First-principles data

Within r2SCAN meta-GGA, cubic Laves phase Fe2Yb (Fd-3m) is found to have a real dielectric function ε_1(633 nm) of -1.1 and an imaginary part of the relative permittivity at 633 nm of 21. Pt2VTiSe8 (P2/m) was studied in HSE06 hybrid DFT, where its computed VBM–CBM gap equals 0.00 eV. Within r²SCAN+rVV10, SrNaP (P-62m) (for T = 600 K) is found to have a force from third-order IFCs as % of that from second-order IFCs at classical thermal displacements of 25, a percentage contribution of four-phonon processes to the scattering of heat-carrying phonons of 9 and an off-diagonal contribution to lattice thermal conductivity in percent of 15. Within r²SCAN with HSE06 band edges, a Mg-for-In substitution (Mg_{In}) in ordered CuIn0.5Al0.5S2 (I-4) (growth conditions most conducive to defect formation) is found to have an E_form at the VBM (q = 0) of 0.96 eV and an E_form at the VBM (q = -1) of 1.10 eV. Within r²SCAN+rVV10, Sc2CF2 (P-3m1) is found to have an elastic stiffness C11 of 282 GPa, an elastic stiffness C12 of 82.0 GPa, an elastic stiffness C13 of 71.5 GPa, an elastic stiffness C33 of 60.1 GPa, an elastic stiffness C44 of 84.6 GPa and an elastic stiffness C14 of 11.0 GPa. Within SevenNet-l3i5 (machine-learned potential), Zn2Ta2C (R-3m) (using the Ta2Au2C cell parameters) is found to have a G_Hill of 28.37 GPa, a Young's modulus E in the Hill approximation of 76.59 GPa, an elastic stiffness constant C11 of 136.6 GPa, an elastic stiffness constant C12 of 57.39 GPa, an elastic stiffness constant C13 of 52.61 GPa and an elastic stiffness constant C33 of 170.1 GPa. β-Mo2ZrO8 (uniaxially strained by +1% along [100]) was studied in GGA-PBEsol, where its lowest ω_opt(Γ) (< 0 if imaginary) equals 62.08 cm^-1, its average high-frequency dielectric constant equals 4.991 and its long-wavelength refractive index n_∞ averaged over polarisation directions equals 2.234. Within r2SCAN meta-GGA, Zn2O2H2 (Cmc21) is found to have a calculated density of 4.29 g/cc, an energy relative to the most stable decomposition products of 67 meV per atom and a cohesive energy of 3.24 eV/atom. HfZr2Zn3 (P4/mmm) was studied in r²SCAN+SOC, where its near-Fermi-level density of states (DOS, window half-width ≈ 0.2 eV) equals 0.219 states/eV per atom. Within r2SCAN meta-GGA, TiCo3Ir2Al2 (P-4m2) is found to have an interband ε_2 at 3 eV of 24 and an interband ε_2 at 5 eV of 9.3. ZrS3 (P21/m) (+1.5% uniaxial strain along [010]) was studied in rVV10, where its lowest ω_opt(Γ) (< 0 if imaginary) equals 75.43 cm^-1. Within r2SCAN meta-GGA, GaCuY (P63/mmc) is found to have an Y-site V_zz of -1.69 ×10²¹ V/m², a (V_xx − V_yy)/V_zz at the Y site of 0.00, a Cu-site V_zz of 6.29 ×10²¹ V/m², a (V_xx − V_yy)/V_zz at the Cu site of 0.00, a Cu quadrupolar coupling magnitude of 33.5 MHz and a highest-frequency Cu NQR line of 16.7 MHz. Within r²SCAN+rVV10, La4P3Te (P63/mmc) is found to have a luminous transmittance T_lum for a 10 nm thin film of 45 %, a spectral width of the hyperbolic regime of 0.17 eV and an interband ε_2 averaged over 800–2500 nm of 8.6. Within r²SCAN+rVV10, MgSrBaSbP (Cmc21) is found to have a pressure coefficient of the band gap dE_g/dP of -28.8 meV/GPa, a computed dE_g/d ln V of 1.14 eV, a computed dE_g^dir/d ln V of 0.82 eV and a B of 39.4 GPa. BaCuFeF6 (Pnma) was studied in r²SCAN+U (remark: the magnetic order is undecided), where its net magnetization equals 0.56 μB/atom. Within r2SCAN meta-GGA, Fe7Pt (Pmmm) is found to have a near-Fermi-level density of states (DOS, window half-width ≈ 0.2 eV) of 0.451 states/eV per atom, a spin polarization near E_F of -42.03 %, a largest local spin magnetic moment μ_spin of 3.069 Bohr magnetons and an orbital magnetic moment of the most magnetic element of 0.057 Bohr magnetons. Within HSE06 hybrid DFT, a vacant vanadium site (Va_{V}) in scheelite-type VLuO4 (I41/a) (remark: further charges may be stable) is found to have an E_CBM - E(+/2+) of 2.86 eV, an E(-/+) - E_VBM of 2.54 eV, an E_CBM - E(-/+) of 1.63 eV, an E(2-/-) - E_VBM of 2.83 eV, an E_CBM - E(2-/-) of 1.35 eV and an E(5-/2-) - E_VBM of 3.21 eV. Cu3LiGe2O6 (R-3c) (temperature: 300) was studied in Boltzmann equation in PET-MAD, on a structure that the potential relaxed and DFT didn't, where its lowest directional lattice thermal conductivity at room temperature from the Boltzmann transport equation with a machine-learning interatomic potential equals 13.46 W/mK, its average lattice thermal conductivity without isotope scattering at room temperature from the Boltzmann transport equation with a machine-learned interatomic potential equals 15.68 W/mK and its avg. phonon linewidth/frequency (300 K, BTE, ML potential) equals 1.93 %. Within GGA-PBEsol, Sn3Ta7O20 (C2/c) is found to have a calculated density of 8.27 g/cc, an energy relative to the most stable decomposition products of 59 meV per atom and a DOS at E_F of 0.25 per eV per atom. PbGeI4 (C2/m) was studied in r²SCAN+rVV10, where its electron m* (∥ b) equals 0.25 mₑ, its m_e* along c equals 0.31 mₑ and its m_e* (⊥ bc) equals 2.6 mₑ. AgSe3I (Pmna) (for T = 300 K) was studied in r²SCAN+rVV10, where its median mean free path of heat-carrying phonons equals 21 nm, its median speed of heat-carrying phonons equals 1.1 km/s and its median lifetime of the phonons responsible for heat conduction equals 17 ps. AgIrBa4 (C2/c) was studied in r2SCAN meta-GGA, where its D(E_F) with spin-orbit interaction equals 0.41 per eV per atom. Within r2SCAN meta-GGA, LiGeP (R3m) is found to have a mean atomic volume of 18.8 Å³/atom. NiAgO3 (Cmmm) was studied in r2SCAN meta-GGA, where its mean atomic volume equals 10.3 Å³/atom. Hole carriers in Bi2Si2O7 (C2/m) was studied in HSE06 with spin–orbit coupling, where its maximum PF/τ at room temperature equals 8.7 ×10¹⁰ W/(m K² s), its maximum PF/τ at 600 K equals 21 ×10¹⁰ W/(m K² s) and its maximum PF/τ at 900 K equals 32 ×10¹⁰ W/(m K² s). Pt4PdFe (P4/mmm) was studied in r2SCAN meta-GGA, where its D(E_F) with spin-orbit interaction equals 1.14 per eV per atom. NbAs (I41md) was studied in r²SCAN+rVV10, where its compression modulus equals 176 GPa. Measurements on it find a bulk modulus of 179.6 GPa (tetragonal, powder, 300 K, high-pressure XRD). Within optB88-vdW+SOC, ZnAuRuV (F-43m) is found to have a net magnetization of 0.31 μB/atom. PbFCl-type CaHCl (P4/nmm) (at 600 K) was studied in r2SCAN meta-GGA, where its median mean free path of heat-carrying phonons equals 3.1 nm, its median speed of heat-carrying phonons equals 2.9 km/s and its median lifetime of the phonons responsible for heat conduction equals 1.1 ps. Within r2SCAN meta-GGA, Ru6NbY5 (Immm) is found to have an electron occupation of the 4d subshell per yttrium atom of 2.1, an E_F-referenced center of mass of the occupied Y 4d partial DOS of -1.98 eV, an electron occupation of the 4d subshell per niobium atom of 3.9, an E_F-referenced center of mass of the occupied Nb 4d partial DOS of -2.52 eV, an electron occupation of the 4d subshell per ruthenium atom of 7.4 and an E_F-referenced center of mass of the occupied Ru 4d partial DOS of -1.74 eV. Within r²SCAN+rVV10 with HSE06 band edges, a K antisite on the Sn site (K_{Sn}) in Sn2PaK3S6 (C2/m) is found to have an E(-/0) - E_VBM of 0.02 eV and an E_CBM - E(-/0) of 2.04 eV. Within r2SCAN meta-GGA, Al4Ge3O12 (2 0 -1) (C2/m) is found to have an E_surf of 1.28 J/m^2.